Q: What does HSE06 hybrid DFT give for low cristobalite (silica) (-1% biaxial strain in the (100) plane)?
A: The calculated smallest direct gap is 7.461 eV.
Measurements on unstrained SiO2 (P42/mnm) find an optical gap of 8.75 eV (single crystal, 290 K, optical absorption threshold).